DFT results

compound & space group & functional & Reuss-averaged bulk modulus at 300 K (PBEsol) [GPa] & observed \\
\hline
MnP-type AsRh & - & PBEsol, Reuss's bound at 300 K & 172 & - \\
Ga$_{12}$Lu$_{4}$Ni & Im-3m & PBEsol, Reuss's bound at 300 K & 84 & - \\
NaCl-type LaSb & - & PBEsol, Reuss's bound at 300 K & 55.4 & bulk modulus = 71.5 GPa (powder, high-pressure X-ray diffraction) \\
CuF3 & R-3c & PBEsol, Reuss's bound at 300 K & 33.1 & - \\
AlCuSc & P-62m & PBEsol, Reuss's bound at 300 K & 99 & - \\